Formula, Space group, System, Theory, Result, experiment
dibismuth tritelluride (Bi2Te3), #43, -, GGA-PBEsol, a-axis lattice constant 13.39 Å; b lattice parameter 14.04 Å; unit-cell edge length c 7.285 Å; density 7.765 g/cm^3; mean nearest-neighbor separation 3.041 Å; minimum first-shell distance around Bi 3.001 Å, "Bi2Te3 (tellurobismuthite, Bi2Te2S type, R-3m): density 7.862 g/cm³ (298 K, X-ray diffraction)"
Fe5Pt3, I-4m2, -, GGA-PBEsol, a-axis lattice constant 3.712 Å; unit-cell edge length c 15.03 Å; density 13.86 g/cm^3; mean nearest-neighbor separation 2.593 Å; minimum first-shell distance around Pt 2.583 Å; maximum distance from Pt to its first-shell neighbors 2.687 Å, -
PbSe3, #11, -, r2SCAN+rVV10, a-axis lattice constant 6.073 Å; b lattice parameter 4.200 Å; unit-cell edge length c 9.643 Å; density 6.224 g/cm^3; mean nearest-neighbor separation 2.530 Å; angle between the a and c axes of the conventional cell 105.6 °, -
Gd5Si3, #193, -, B3LYP, a-axis lattice constant 8.676 Å; unit-cell edge length c 6.488 Å, "a = 8.513, c = 6.421 Å (diffraction)"
Ba2GeSe4, #11, under biaxial strain of +1% in the (100) plane, r²SCAN, a-axis lattice constant 7.032 Å; b lattice parameter 7.211 Å; unit-cell edge length c 9.293 Å; density 4.949 g/cm^3; mean nearest-neighbor separation 2.620 Å; minimum first-shell distance around Ge 2.346 Å, "Ba2GeSe4 (P21/m): a = 6.996, b = 7.094, c = 9.174 Å (diffraction structure determination, on the paper's own axes)"
BaCaMnO4, #107, uniaxial strain ∥ [001]: +1%, HSE, a-axis lattice constant 3.791 Å; unit-cell edge length c 12.95 Å; density 5.288 g/cm^3; mean nearest-neighbor separation 2.076 Å; minimum first-shell distance around Ca 2.437 Å; maximum distance from Ca to its first-shell neighbors 2.945 Å, -
TiS5, #63, -, r2SCAN+D3(BJ), a-axis lattice constant 3.344 Å; b lattice parameter 12.77 Å; unit-cell edge length c 11.31 Å; density 2.862 g/cm^3; mean nearest-neighbor separation 2.249 Å; mean layer spacing 6.386 Å, -
LuNiC2, P4/nmm, -, r²SCAN, a-axis lattice constant 3.438 Å; unit-cell edge length c 7.350 Å; density 9.849 g/cm^3; mean nearest-neighbor separation 1.791 Å, -